First-principles data

According to r2SCAN meta-GGA, VTiN2 (#166) (no spin) has a calculated density of 5.83 g/cm3, a cohesive energy of the solid of 6.29 eV/atom and a DOS at the Fermi level of 0.54 per eV per atom.

According to DFT (PBEsol), L12 Pd3Lu has a cell volume per atom of 16 Å^3/atom. When it is measured, the volume is 16.43 Å³/atom (diffraction).